monoclinic NaIn$_{2}$MoF$_{8}$ (space group No. 12)
functional: r2SCAN+U
volume: 15.7 Å³/atom

triclinic Mg$_{24}$Al$_{15}$AsN$_{32}$ (space group No. 1), no spin
functional: r2SCANh
volume: 10.8 Å³/atom

monoclinic Sr$_{3}$CuTa$_{2}$O$_{9}$ (space group No. 12)
functional: r2SCAN+U
volume: 12.9 Å³/atom

tetragonal Cr$_{2}$Fe$_{5}$Ni (space group No. 139)
functional: MEAM (force field)
volume: 11.7 Å³/atom

Cu2MnHfS4 (space group I-42m), +1% biaxial strain in the (010) plane
functional: HSE06 hybrid DFT
volume: 21.0 Å³/atom

KNa2TlBr4 (space group P2/m)
functional: DFT (PBEsol)
volume: 30.5 Å³/atom

trigonal ZrSSe (space group No. 156), +1% biaxial strain in the (0001) plane
functional: rev-vdW-DF2
volume: 24.3 Å³/atom

tetragonal RbKPbBr$_{4}$ (space group No. 107)
functional: r2SCAN+rVV10
volume: 41.1 Å³/atom

trigonal YBiWO$_{6}$ (space group No. 163)
functional: r2SCAN meta-GGA
volume: 14.1 Å³/atom

tetragonal Ga$_{4}$SnAs$_{2}$S (space group No. 121)
functional: r2SCAN+rVV10
volume: 23.6 Å³/atom

Mo0.75V2.25Ge (space group Pm-3n), random alloy
functional: r2SCAN meta-GGA
volume: 13.7 Å³/atom

tetragonal Rb$_{4}$AgPu$_{3}$O$_{12}$ (space group No. 87)
functional: r2SCAN+U
volume: 16.1 Å³/atom

rhombohedral FrRb$_{2}$Ag$_{3}$Sb$_{2}$ (space group No. 166)
functional: DFT (PBEsol)
volume: 33.6 Å³/atom

triclinic Ni$_{3}$Mn$_{2}$Ti(PO$_{4}$)$_{6}$ (space group No. 1)
functional: r2SCAN+U
volume: 11.7 Å³/atom

monoclinic Ti$_{6}$CSe$_{2}$ (space group No. 12)
functional: r2SCAN meta-GGA
volume: 14.8 Å³/atom

monoclinic ordered Sn$_{0.25}$Ge$_{0.75}$Se$_{0.75}$Te$_{0.25}$ (space group No. 8)
functional: DFT (PBEsol)
volume: 24.1 Å³/atom

orthorhombic LaGaSi (space group No. 47)
functional: optPBE-vdW
volume: 22.8 Å³/atom

double perovskite Sr$_{2}$YTaO$_{6}$
functional: r2SCAN+rVV10
volume: 14.0 Å³/atom
observed: volume 14.04 Å³/atom (293 K, diffraction)

Zn2InAl2 (space group I4/mmm)
functional: DFT (PBEsol)
volume: 18.1 Å³/atom

Sr4HfTiO8 (space group C2/m)
functional: r2SCAN meta-GGA
volume: 14.4 Å³/atom

InGa5P5Sb (space group P3m1)
functional: optB88-vdW
volume: 23.6 Å³/atom

NbTaB2 (space group Pmc21)
functional: SG4
volume: 11.2 Å³/atom

12R-Ba4CeMn3O12
functional: r2SCAN+U
volume: 14.0 Å³/atom
observed: volume 13.88 Å³/atom (diffraction)

cubic FeTiN$_{2}$ (space group No. 227)
functional: revTPSS
volume: 9.5 Å³/atom